First-principles data

Crystal & Space group & Case & Theory & Remark & Computed smallest direct gap [eV] & experiment \\
\hline
AgAlP2S5Se & P1 & - & rev-vdW-DF2 & - & 1.888 & - \\
CdPbSeTe & P4/nmm & - & HSE06 & - & 1.603 & - \\
HgTe2Zn & P-4m2 & - & SOGGA11-X & - & 2.621 & - \\
InGa4PSb4 & I-4 & - & PBEsol+D3 & doubtful: the gap is so narrow that the bands may be crossed or inverted & 0.123 & - \\
Se2TeZn3 & Imm2 & +3% (001) biaxial strain & HSE06 & - & 2.026 & - \\
O12Pb2W2Y2Zn & R-3 & -0.5% (0001) biaxial strain & PBEsol & - & 2.531 & - \\
BeGeN2 (100) surface & Pna2_1 & film thickness 10.3 Å & HSE06 & - & 2.721 & bulk BeGeN2 (Pmc21): band gap 4.9 eV (powder, diffuse reflectance) \\
Pb7STe6 & C2/m & -0.5% (001) biaxial strain & PBEsol & - & 0.495 & - \\
AsBrH4 & P4/nmm & at the lattice parameters of PH4Br & DD-RSH-CAM & - & 6.025 & - \\
GaPSSe3 & P1 & - & HSE06 & - & 2.994 & - \\
F6MgRa2 (100) surface & I4/mmm & film thickness 8.2 Å & HSE12 & - & 7.814 & - \\
In3Ga2N5 & I-4m2 & - & r2SCANh & - & 1.048 & - \\
CdMg3O4 & Pmm2 & at the lattice parameters of Mg3ZnO4 & optB86b-vdW & - & 2.539 & - \\
Ba2ZnTeO6 & R-3m & - & mBJ & - & 3.950 & - \\
CsHg2Li2RbTe4 & Cmm2 & - & HSE06 & - & 2.433 & - \\
tetradymite (Bi2Te2S) & R-3m & -3% uniaxial strain along [11-20], other dimensions held & HSE06 & - & 0.733 & unstrained Bi2Te2S (R-3m): band gap 0.22 eV (polycrystal, from the Seebeck coefficient against temperature) \\
C2N2 (oxalonitrile) & Pbca & - & r2SCAN+D3(BJ) & - & 4.799 & - \\
CTe2 (carbon ditelluride) & Pa-3 & pressurized to 3 GPa & HSE06+D3(BJ) & - & 1.063 & - \\
C3H7PO2 & P-1 & pressurized to 3 GPa & DD-PBE0 & - & 6.903 & - \\
GeF4 (tetrafluorogermane) & I-43m & pressurized to 1 GPa & r2SCAN+rVV10 & - & 6.255 & - \\
C6H14N2Te10 & P-1 & - & HSE06+D3(BJ) & - & 1.562 & - \\
BaC4Mg & Cmmm & - & HSE12 & - & 3.777 & - \\
CsGeO6Cl & P312 & -1.6% uniaxial strain along [11-20] & r2SCAN0 & - & 5.518 & - \\
BaO8Sc4Sr & F-43m & - & PBEsol & - & 3.784 & - \\